First-principles data

compound, symmetry, method, remark, result, lab value
monoclinic CuMnO2, -, r2SCAN+U, -, largest local spin moment inside an integration sphere 3.39 μB, "ordered moment = 3.03 μB (for Mn, 4 K, neutron powder diffraction)"
MgRh2, Fd-3m, hybrid DFT (HSE06), -, bulk modulus B_0 167 GPa, -
TiSi2 (001) (Cmcm) on a CaTa4O11 (11-22) substrate, -, r2SCAN+rVV10 with HSE06 band edges, this method failed a lab check: a barrier's change between two metals on one substrate, Schottky barrier to the conduction band 0.768 eV; Schottky barrier to the valence band 4.18 eV, -
Sb2OS2, P4/nmm, r2SCAN+rVV10, -, mass density 5.40 g/cm3; E_hull (compound itself excluded from the hull) 69 meV atom⁻¹; E_coh per atom 3.55 eV per atom, "Sb2OS2 (kermesite, P-1): density = 4.6 g/cm³"